Simulation summary

DyYO3 (C2)
functional: DD-r2SCANH
remark: 4f levels left out
theoretical band gap: 6.73 eV

Cs3TcF7 (P4/mbm)
functional: DFT-HSE06
theoretical band gap: 4.48 eV

HfO2 (Pca21), -1% biaxial strain in the (001) plane
functional: r2SCAN0
theoretical band gap: 7.15 eV
observed: unstrained HfO2 (phase not stated): band gap = 5.68 eV (approximate value)

FePd2Pt (No. 123)
functional: DFT-HSE06
theoretical band gap: 0.00 eV

Rb2HgF6 (No. 225), -1.6% [001] uniaxial strain
functional: DFT-r2SCAN
theoretical band gap: 0.00 eV

KLaS2 (No. 166), +1.5% [1-100] uniaxial strain
functional: DFT-HSE06
theoretical band gap: 3.52 eV
observed: KLaS2 (R-3m): band gap = 3.82 eV (doped, band edge in photoluminescence excitation)

CaCo3Rh3As4 (No. 187)
functional: DFT-r2SCAN
theoretical band gap: 0.00 eV

Na2HfO3 (No. 15)
functional: DD-RSH-CAM
theoretical band gap: 7.33 eV

Mn2Fe3Al3 (No. 71)
functional: DFT-r2SCAN
theoretical band gap: 0.00 eV

Sr2MnWO6 (P21/c)
functional: DFT-HSE06
theoretical band gap: 3.08 eV

Sr2PdP2 (No. 12)
functional: DFT-HSE06
theoretical band gap: 0.00 eV

C14H10P4 (P-1)
functional: r2SCAN+D4
theoretical band gap: 2.24 eV

Mg4PdZn3 (No. 123)
functional: DFT-r2SCAN
theoretical band gap: 0.00 eV

Fr4BiAsP4 (No. 42)
functional: DFT-HSE06
theoretical band gap: 0.96 eV

PbMgSe2 (No. 166)
functional: r2SCAN+rVV10
theoretical band gap: 0.75 eV

SrCuTeF (No. 129), +1.2% [100] uniaxial strain
functional: DFT-r2SCAN
theoretical band gap: 1.75 eV

Pd8AgAu (P2/m)
functional: DFT-HSE06
theoretical band gap: 0.00 eV

Hf3Pd2CuAl3 (No. 189)
functional: DFT-r2SCAN
theoretical band gap: 0.00 eV

vacancy-ordered double perovskite Rb2PdBr6 (Fm-3m)
functional: HSE06@PBE
theoretical band gap: 1.44 eV

Sr2Pt4Bi3Sb (P-4m2)
functional: DFT-HSE06
theoretical band gap: 0.00 eV

YFeCd5 (No. 123), at the lattice parameters of YFeIn5
functional: PBEsol+DMFT
theoretical band gap: 0.00 eV

Al2GeTe4 (No. 166)
functional: HSE06+D3
theoretical band gap: 0.92 eV

SrPtIn (No. 198), (001) face, 7.0 Å slab
functional: DFT-HSE06
theoretical band gap: 0.00 eV

Np3PN6 (Cmc21)
functional: DFT-HSE06
theoretical band gap: 1.32 eV